First-principles data

Calculations on ordered Cs0.5Rb0.25K0.25O (Pmm2, orthorhombic) (temperature: 300) with PET-OMAD, anharmonic (SCPH), at 300 K (on a structure that the potential relaxed and DFT didn't) yield a volume at 300 K from SCPH with a machine-learned potential of 23.77 Å3/atom. With DFT-PBE, we obtain for NiYB (P6_3/mmc, hexagonal) an enthalpy of formation of -0.39 eV per atom. Calculations on CoVGe (Pnma, orthorhombic) with DFT (r2SCAN) yield a crystal density of 7.81 g/cm^3 and a cohesive energy (E_coh) of 4.70 eV per atom. With DFT (r2SCAN), we obtain for Cr2Na6O9 (Fm-3m, cubic) a crystal density of 2.67 g/cm^3, an energy above the convex hull of competing phases of -12 meV per atom and a cohesive energy (E_coh) of 4.25 eV per atom. Calculations on ScZrMo2C4 (P-3m1) with DFT (r2SCAN) yield a r2SCAN logarithmically averaged phonon energy ħω_log of 34.6 meV, a r2SCAN London penetration depth λL in the clean limit of 82 nm, a clean-limit coherence length (r2SCAN) of 16 nm, a r2SCAN superconducting gap anisotropy on the Fermi surface of 14 % and an electron–phonon coupling constant times mean square phonon energy in r2SCAN of 1737 meV². With DFT (r2SCAN), we obtain for TlZr (P4/mmm, tetragonal) a net spin moment of 0.00 μ_B/atom. With DFT (r2SCAN), we obtain for KCdN3O6 (R3, rhombohedral) a volume of 13.7 Å3/atom. Experiment gives KCdN3O6 (R3) a volume of 13.80 Å³/atom (diffraction). With at 0 K, r2SCAN, we obtain for SrKSb (F-43m, cubic) a largest component of the clamped Pockels tensor of 3.34 pm/V, a n³r^S in the optimum orientation of 41.7 pm/V and a maximum clamped n³r/ε (ε along the applied field) of 4.81 pm/V. With DFT-PBEsol, we obtain for rutile HfO2 (P42/mnm) a bulk modulus of 229 GPa. Experimentally, HfO2 (PbCl2 type, Pnma) has a bulk modulus of 340 GPa. With DFT (r2SCAN), we obtain for beta-TaON (P21/c) a net spin moment of 0.00 μ_B/atom. With DFT (r2SCAN), we obtain for ordered K1.5Li0.5BeF4 (P-3m1, trigonal) a net spin moment of 0.00 μ_B/atom. With DFT (r2SCAN), we obtain for ZrTiNbAs (I-4) a crystal density of 7.01 g/cm^3, an energy above the convex hull of competing phases of 140 meV per atom, a cohesive energy (E_coh) of 5.59 eV per atom and a D(EF) of 0.87 per eV per atom. Calculations on Ta2LuYO8 (P2, monoclinic) with MACE-MPA-0+D3(BJ) (machine-learned potential) yield an enthalpy of formation of -3.50 eV per atom. With rev-vdW-DF2, we obtain for a sheet of PbSe (two layers, parallel, Pb over a hollow) a binding energy per unit area between the two layers of 0.288 J/m^2. Calculations on Ag2CsF5 (P-1, triclinic) with DFT (r2SCAN) yield a volume of 18.1 Å3/atom. Calculations on YAgLi2Br6 (C2, monoclinic) with r2SCAN+rVV10 yield a net spin moment of 0.00 μ_B/atom.